Task: estimate the r2SCAN result for Hf3Ni5 (space group Cmcm).
Answer: bandwidth of hyperbolic dispersion 0.00 eV and mean imaginary dielectric constant ε₂ due to interband transitions at wavelengths of 800 to 2500 nm 53

Task: estimate the r2SCAN+U result for LaCr(AsO4)2 (space group P-3m1).
Answer: highest spin moment in any atom-centred sphere 2.42 μB

Task: estimate the r2SCAN result for Ca2Pd5InGe2 (space group P4/mbm).
Answer: interband part of Im ε(ω) at a photon energy of 0.5 eV 68, interband part of Im ε(ω) at a photon energy of 0.75 eV 63, interband part of Im ε(ω) at a photon energy of 1 eV 30, interband part of Im ε(ω) at a photon energy of 1.25 eV 24, interband part of Im ε(ω) at a photon energy of 1.5 eV 17 and interband part of Im ε(ω) at a photon energy of 2 eV 11

Q: What does r2SCAN give for ordered RuGe0.2Si0.8 (space group P4/mmm)?
A: The interband part of Im ε(ω) at a photon energy of 3 eV is 18 and the interband part of Im ε(ω) at a photon energy of 5 eV is 6.5.

Task: estimate the r2SCAN result for an interstitial Br atom in glassy Ta2O5 (mean over sites, Fermi level at the valence band's top, against solid Br2) (remark: the same calculation in HSE06 failed its lab check; a learned potential made the glass).
Answer: formation energy in charge state +1 -0.26 eV, formation energy in charge state 0 1.64 eV and formation energy in charge state -1 2.84 eV

Task: estimate the r2SCAN result for Pb7Cl2F12 (space group P-6).
Answer: max. electronic part of the linear EO coefficient r 0.11 pm/V

Q: What does r2SCAN+rVV10 give for the (0 1 0) facet of Ba2Cd2Sb3 (space group C2/m) (outermost layer Ba2Cd2Sb3, subsurface Ba2Cd2Sb3, from the bulk band edges)?
A: The surface ionisation energy is 3.51 eV.

Q: What does r2SCAN give for RhTaO4 (space group I41md)?
A: The crystal density is 8.58 g/cm^3, the ΔE vs. competing phases is 12 meV/atom and the cohesive energy per atom is 6.31 eV per atom.

Task: estimate the r2SCAN result for Zr6C2O3N (space group C2/m).
Answer: avg. Bader charge (Zr) 1.85 e, avg. Bader charge (C) -2.27 e, avg. Bader charge (O) -1.53 e and avg. Bader charge (N) -1.99 e

Q: What does r2SCAN give for SrAgF4 (space group I4/mcm)?
A: The pressure coefficient of the band gap dE_g/dP is 5.6 meV/GPa, the calculated derivative of the band gap with respect to ln V is -0.38 eV, the calculated hydrostatic deformation potential of the lowest direct gap (dE/d ln V) is -0.40 eV, the d ln M/d ln V is 0.06 and the modulus of hydrostatic compression is 66.9 GPa.

Task: estimate the r2SCAN+rVV10 with HSE06 band edges result for the NaCl(110) (Fm-3m)/Sb2AsS2(20-1) (C2/m) heterojunction.
Answer: valence band offset of NaCl with respect to Sb2AsS2 -3.17 eV and conduction band offset of NaCl with respect to Sb2AsS2 2.90 eV

Q: What does r2SCAN give for CeYS3 (space group Pnma)?
A: The magnetization is 0.10 T.

Task: estimate the r2SCAN+rVV10 result for BaInSb (space group Pnma).
Answer: Re(ε) at 633 nm 13 and imaginary permittivity ε″ at 633 nm 17

Task: estimate the PET-OMat-S (machine-learned potential) result for ScPtCuZn (space group F-43m) (remark: without LO-TO splitting).
Answer: highest optical phonon frequency at Γ 240 cm⁻¹

Q: What does r2SCAN+rVV10 give for C16H13Cl (space group P-1)?
A: The energy above hull (E_hull) is 208 meV/atom, the cohesive energy per atom is 5.13 eV per atom and the crystal density is 1.37 g/cm^3.

Q: What does r2SCAN give for IrPdSn4 (space group P4/mmm)?
A: The interband part of Im ε(ω) at a photon energy of 3 eV is 13 and the interband part of Im ε(ω) at a photon energy of 5 eV is 9.6.

Q: What does TASK give for Pr2Zr2O5S2 (space group I4/mmm) (at 2.5 GPa)?
A: The calculated bandgap energy is 0.55 eV.

Q: What does r2SCAN give for Ca3Pt2Ga4 (space group C2/m)?
A: The bandwidth of hyperbolic dispersion is 0.00 eV and the mean imaginary dielectric constant ε₂ due to interband transitions at wavelengths of 800 to 2500 nm is 29.

Task: estimate the r2SCAN result for CaInGa2 (space group P4/mmm).
Answer: magnitude of e²qQ/h at the In site 99.7 MHz, frequency of the uppermost In NQR line 16.6 MHz, electric field gradient Vzz at Ga 4.30 ×10²¹ V/m², quadrupole asymmetry parameter for gallium 0.37, magnitude of e²qQ/h at the Ga site 17.8 MHz and frequency of the uppermost Ga NQR line 9.09 MHz

Q: What does r2SCAN give for Y2InGa9 (space group P4/mmm)?
A: The N_4d(EF) of Y in states/(eV·Y atom) is 0.52, the N_5s(EF) of In in states/(eV·In atom) is 0.18, the N_5p(EF) of In in states/(eV·In atom) is 0.18, the N_4s(EF) of Ga in states/(eV·Ga atom) is 0.11 and the N_4p(EF) of Ga in states/(eV·Ga atom) is 0.29.

Q: What does vdW-DF2 give for a neutral Nb-on-Al antisite in Nb2V3Al (space group R-3m) (24-atom cell)?
A: The DOS near EF (about ±0.4 eV) is 1.144 states/eV per atom.

Q: What does r2SCAN give for Zn5SeS4 (space group P3m1) (at 300 K)?
A: The a-axis phonon thermal conductivity κph is 21 W/(m K), the lattice thermal conductivity along the b axis is 21 W/(m K) and the κL along c is 15 W/(m K).

Experiment gives CuAlS2 (I-42d) a band gap of 3.46 eV.
Task: estimate the WC result for CuAlS2 (space group R-3m).
Answer: calculated direct band gap 2.101 eV

Task: estimate the r2SCAN result for LaRh6GeAs3 (space group P-6m2).
Answer: mean atomic volume 15.9 Å³/atom